r2SCAN meta-GGA gives Ga$_{2}$ZnLa [Pnma, No. 62] a volume of 21.3 Å³/atom.
r2SCAN meta-GGA predicts that GaMg$_{2}$SbN$_{4}$ [Pm, No. 6] has a volume of 12.9 Å³/atom.
DFT (PBEsol) gives In4Sb3PS4 [Cm] a volume of 25.1 Å³/atom.
PET-MAD-S 1.6 (machine-learned potential) gives AgPt$_{2}$B [Cmmm, No. 65] a volume of 14.8 Å³/atom.
r2SCAN meta-GGA gives UPbNa$_{2}$S$_{4}$ [P2/m, No. 10] a volume of 24.4 Å³/atom.
r2SCAN meta-GGA predicts that Gd$_{4}$C$_{2}$Br$_{3}$ [Pnma, No. 62] has a volume of 23.3 Å³/atom. Experiment gives it a volume of 22.88 Å³/atom (diffraction).
WC predicts that Zn$_{4}$CdMgSe$_{6}$ [P3m1, No. 156] has a volume of 24.5 Å³/atom.
SCAN+rVV10 predicts that IrLiSe2 [P-3m1] (at a pressure of 4 GPa) has a volume of 16.6 Å³/atom.
r2SCAN meta-GGA gives Ca2LaTaO6 [P-1] a volume of 13.7 Å³/atom.
r2SCAN meta-GGA predicts that Al$_{2}$CoFe [Fm-3m, No. 225] (at a pressure of 15 GPa) has a volume of 10.6 Å³/atom.
r2SCAN meta-GGA predicts that ZrKF$_{5}$ [P-1, No. 2] has a volume of 13.7 Å³/atom. Experiment gives ZrKF5 (P-1) a volume of 13.64 Å³/atom (293 K, diffraction).
r2SCAN meta-GGA predicts that Al$_{2}$GaSb$_{3}$ [P3m1, No. 156] (at a pressure of 2 GPa) has a volume of 28.4 Å³/atom.
r²SCAN+SOC predicts that kesterite SnZnAg$_{2}$Te$_{4}$ ((001) plane strained biaxially by +0.75%) has a volume of 32.4 Å³/atom.
MS0 gives PbZrTe [P4/nmm, No. 129] a volume of 25.3 Å³/atom.
r2SCAN meta-GGA gives defect zinc-blende Si$_{3}$P$_{4}$ a volume of 18.8 Å³/atom.
r2SCAN meta-GGA gives CsLiAmO3 [Cmcm] a volume of 17.1 Å³/atom.